tetragonal magnesium metatitanate (MgTiO3) (P4mm) was studied in SevenNet-0 (machine-learned potential) (remark: without LO-TO splitting), where its highest phonon wavenumber at q = 0 (without LO–TO splitting) equals 828 cm⁻¹. Experiment gives MgTiO3 (R-3) a highest zone-centre phonon of 714 cm⁻¹ (powder, 293 K, Raman spectroscopy).

tetragonal BaZrCu (P4/nmm) was studied in MACE-MPA-0 (machine-learned potential) (remark: doubtful: it relaxed to a cell whose proportions differ from the given one's by over 8%; without LO-TO splitting), where its highest phonon wavenumber at q = 0 (without LO–TO splitting) equals 147 cm⁻¹.

Within LDA, cubic TiRuNiAl (F-43m) (remark: without LO-TO splitting) is found to have a highest phonon wavenumber at q = 0 (without LO–TO splitting) of 333 cm⁻¹.

Within PBEsol, HgTe (F-43m) (+2.4% biaxial strain in the (001) plane) (remark: without LO-TO splitting) is found to have a highest phonon wavenumber at q = 0 (without LO–TO splitting) of 107 cm⁻¹. Experiment gives HgTe (zinc blende, F-43m) a highest zone-centre phonon of 116 cm⁻¹ (film, 1.5 K, resonant Raman scattering).

hexagonal TiNiGa (P-62m) (ε_biax = -1% in the (10-10) plane) was studied in MACE-MPA-0 (machine-learned potential) (remark: without LO-TO splitting), where its highest phonon wavenumber at q = 0 (without LO–TO splitting) equals 248 cm⁻¹.

Within r²SCAN+rVV10, orthorhombic Tl2SbF5 (Cmcm) (remark: without LO-TO splitting) is found to have a highest phonon wavenumber at q = 0 (without LO–TO splitting) of 517 cm⁻¹.

orthorhombic Na2(H2SeO3)(SeO4)·H2O (Cmc2_1) was studied in r2SCAN (remark: has imaginary modes; without LO-TO splitting), where its highest phonon wavenumber at q = 0 (without LO–TO splitting) equals 3774 cm⁻¹.

Within PET-MAD-S 1.6 (machine-learned potential), rhombohedral La2PbSnO6 (R-3) (remark: without LO-TO splitting) is found to have a highest phonon wavenumber at q = 0 (without LO–TO splitting) of 595 cm⁻¹.

trigonal Tl2Ga2STe3 (P3m1) was studied in rVV10 (remark: without LO-TO splitting), where its highest phonon wavenumber at q = 0 (without LO–TO splitting) equals 254 cm⁻¹.

Within PBEsol, monoclinic K2AlInO4 (P2/m) (constrained to the K2ScInO4 lattice) (remark: without LO-TO splitting) is found to have a highest phonon wavenumber at q = 0 (without LO–TO splitting) of 493 cm⁻¹.

orthorhombic Ti3Cu (Immm) was studied in r2SCAN (remark: without LO-TO splitting), where its highest phonon wavenumber at q = 0 (without LO–TO splitting) equals 296 cm⁻¹.

Within r²SCAN+U, trigonal SrCaNiF6 (P-31c) (remark: without LO-TO splitting) is found to have a highest phonon wavenumber at q = 0 (without LO–TO splitting) of 474 cm⁻¹.

pyrochlore neodymium zirconium oxide was studied in HSE06 (remark: without LO-TO splitting), where its highest phonon wavenumber at q = 0 (without LO–TO splitting) equals 762 cm⁻¹.

cubic trigold nitride (Au3N) (Pm-3m) was studied in HSE06 (remark: without LO-TO splitting), where its highest phonon wavenumber at q = 0 (without LO–TO splitting) equals 469 cm⁻¹.

Within MACE-MPA-0 (machine-learned potential), NaBa2O6Br (Fm-3m) (remark: without LO-TO splitting) is found to have a highest phonon wavenumber at q = 0 (without LO–TO splitting) of 595 cm⁻¹.

Within r2SCAN, rhombohedral ScAl(BO3)2 (R-3) (remark: without LO-TO splitting) is found to have a highest phonon wavenumber at q = 0 (without LO–TO splitting) of 1252 cm⁻¹.

Within HSE06, orthorhombic Mn3Sn2Al (Cmmm) (remark: not the ground state; without LO-TO splitting) is found to have a highest phonon wavenumber at q = 0 (without LO–TO splitting) of 222 cm⁻¹.

tetragonal Mg4IrCu (I422) (pressurized to 5 GPa) was studied in vdW-DF-cx (remark: without LO-TO splitting), where its highest phonon wavenumber at q = 0 (without LO–TO splitting) equals 341 cm⁻¹.

beta-bismuth tetratitanate (ε_biax = +2% in the (001) plane) was studied in PET-OMat-S (machine-learned potential) (remark: without LO-TO splitting), where its highest phonon wavenumber at q = 0 (without LO–TO splitting) equals 845 cm⁻¹.

Within PET-OMat-S (machine-learned potential), rhombohedral ordered Cd0.6Zn0.4Te (R3m) (uniaxially strained by +3% along [11-20]) (remark: without LO-TO splitting) is found to have a highest phonon wavenumber at q = 0 (without LO–TO splitting) of 175 cm⁻¹.

Within HSE06, tetragonal Ti2MoGa (P4/mmm) (remark: without LO-TO splitting) is found to have a highest phonon wavenumber at q = 0 (without LO–TO splitting) of 312 cm⁻¹.

rhombohedral Bi2NiGeO6 (R3) was studied in r²SCAN+U (remark: without LO-TO splitting), where its highest phonon wavenumber at q = 0 (without LO–TO splitting) equals 685 cm⁻¹.

Sr3FeN3 (Cmcm) was studied in r2SCAN (remark: without LO-TO splitting), where its highest phonon wavenumber at q = 0 (without LO–TO splitting) equals 663 cm⁻¹.

orthorhombic Ti2VSi3 (Amm2) (ε_biax = +1.6% in the (100) plane) was studied in PET-OMat-S (machine-learned potential) (remark: without LO-TO splitting), where its highest phonon wavenumber at q = 0 (without LO–TO splitting) equals 389 cm⁻¹.